Calculated properties

In2GaN3 (No. 164); PET-MAD-S 1.6 (machine-learned potential); mean atomic volume 11.5 Å3/atom
ordered HfSi0.5Ge0.5O4 (No. 13), 2 + 2 superlattice; PBEsol; mean atomic volume 11.1 Å3/atom
MgGeP2 (No. 122); PBEsol+D3(BJ); mean atomic volume 21.5 Å3/atom
TiAg2 (No. 191); r2SCAN; mean atomic volume 17.0 Å3/atom
Pd5Au (No. 65); r2SCAN; mean atomic volume 15.4 Å3/atom
LaPd2 (No. 227); r2SCAN; mean atomic volume 20.0 Å3/atom
Tl2PbZrSe4 (No. 15); r2SCAN+rVV10; mean atomic volume 28.1 Å3/atom [experiment: volume = 27.93 Å³/atom (296 K, diffraction)]
chalcopyrite CuGaTe2, +1.5% uniaxial strain along [001]; MACE-MPA-0 (machine-learned potential); mean atomic volume 28.5 Å3/atom
Al7PAs6 (R3m), -1% biaxial strain in the (0001) plane; PET-MAD-S 1.6 (machine-learned potential); mean atomic volume 22.2 Å3/atom
BiAsO3 (No. 4); r2SCAN+D4; mean atomic volume 15.2 Å3/atom
Bi4SeS5 (C2/m); r2SCAN+rVV10; mean atomic volume 28.1 Å3/atom
In4N3P (No. 156); HSEsol+SOC; mean atomic volume 17.2 Å3/atom
BaYPt2 (No. 123); r2SCAN; mean atomic volume 24.4 Å3/atom
C9H9ClN2O2 (No. 2), +1.6% biaxial strain in the (001) plane; r2SCAN+D3(BJ)-ATM; mean atomic volume 9.9 Å3/atom [experiment: unstrained C9H9ClN2O2 (P-1): volume = 10.20 Å³/atom (298 K, diffraction)]
Ta2Ni3Zn (No. 194); r2SCAN; mean atomic volume 13.1 Å3/atom
Hg4Se3S (P-43m); r2SCAN+rVV10; mean atomic volume 28.1 Å3/atom
LiCa2AgCl6 (R3), at 1.5 GPa; N12; mean atomic volume 23.1 Å3/atom
Ba2AgAu4Sn3 (No. 115); r2SCAN; mean atomic volume 25.8 Å3/atom
NiPd3 (No. 194); r2SCAN; mean atomic volume 14.2 Å3/atom
Y4SnPTe2 (No. 65), P2/m order with 62% unlike pairs; r2SCAN; mean atomic volume 27.8 Å3/atom
alpha-Y2Si2O7; r2SCAN; mean atomic volume 11.9 Å3/atom [experiment: volume = 11.89 Å³/atom (diffraction)]
Cu11Ga9 (No. 12); r2SCAN; mean atomic volume 13.7 Å3/atom
ZnGePAs (No. 160), at 1 GPa; r2SCAN; mean atomic volume 21.1 Å3/atom
RuAl2Si (No. 82); r2SCAN; mean atomic volume 15.3 Å3/atom